First-principles data

compound, space group, expt., functional, result
CoPdGe4, R-3m, -, r²SCAN, E above hull 101 meV per atom; atomisation energy per atom 4.13 eV/atom; N(EF) 0.31 per eV per atom; bare linear specific-heat coefficient γb 4.44 mJ/(mol K²); volumetric mass density 7.75 g cm⁻³
Sc3In3ZrSe8, R-3m, -, r2SCAN+rVV10, isochoric heat capacity CV at T = 50 K 156 J/(mol K); isochoric heat capacity CV at T = 100 K 274 J/(mol K); isochoric heat capacity CV at T = 200 K 344 J/(mol K); isochoric heat capacity CV at T = 298 K 360 J/(mol K); isochoric heat capacity CV at T = 600 K 370 J/(mol K); isochoric heat capacity CV at T = 1000 K 374 J/(mol K)
Ta3Ru, Fm-3m, -, GGA-PBEsol, lowest optical-branch frequency at the BZ center (negative for an imaginary mode) 161.8 1/cm; average linear CTE at 300 K 6.019 ppm/K; Gruneisen gamma at 300 K 1.799; isobaric heat capacity at 300 K 97.76 J/(mol K); entropy S at T = 298.15 K 137.84 J/(mol K)
selenospinel CuRh2Se4, -, "band gap = 0 eV (spinel, a metal, no gap), Sommerfeld coefficient = 21.07 mJ/(mol K²) (at up to 6 K, from the heat capacity, on a polycrystal)", "PBEsol+DMFT at 600 K with a fixed double counting, paramagnetic", "PM-state E_gap (DMFT) 0.0 eV; correlation-induced mass enhancement calculated with DMFT 1.00; γ per formula unit (DMFT) 13.1 mJ/(mol K²); maximum root-mean-square z component of the instantaneous local moment in DMFT 1.19 μB; largest long-time local moment (z component, paramagnetic DMFT) 0.10 μB"